First-principles data

## TeSe2 [C2]
the RPA on formation and cohesion (on r²SCAN's orbitals) results
formation energy E$_f$ at the RPA level: -0.01 eV per atom
RPA atomization energy per atom: 2.33 eV per atom

## L12 LaSn$_3$
the RPA on formation and cohesion (on r²SCAN's orbitals) results
remark: from white Sn
formation energy E$_f$ at the RPA level: -0.60 eV per atom
experiment: formation enthalpy -242.8 kJ/mol (powder, direct calorimetry)

## orthorhombic perovskite LaGaO$_3$
the RPA on formation and cohesion (on r²SCAN's orbitals) results
formation energy E$_f$ at the RPA level: -2.96 eV per atom

## Sr$_3$Si$_2$As$_4$ [No. 15]
the RPA on formation and cohesion (on r²SCAN's orbitals) results
formation energy E$_f$ at the RPA level: -0.95 eV per atom

## ClF3 [Pnma]
the RPA on formation and cohesion (on r²SCAN's orbitals) results
formation energy E$_f$ at the RPA level: -0.48 eV per atom
RPA atomization energy per atom: 1.32 eV per atom

## Ni$_6$ZnSn [No. 187]
the RPA on formation and cohesion (on r²SCAN's orbitals) results
remark: from white Sn
formation energy E$_f$ at the RPA level: -0.16 eV per atom

## La$_3$Sc$_2$AlO$_9$ [No. 2]
the RPA on formation and cohesion (on r²SCAN's orbitals) results
formation energy E$_f$ at the RPA level: -3.73 eV per atom

## V$_2$RuB$_2$ [No. 65]
the RPA on formation and cohesion (on r²SCAN's orbitals) results
formation energy E$_f$ at the RPA level: -0.66 eV per atom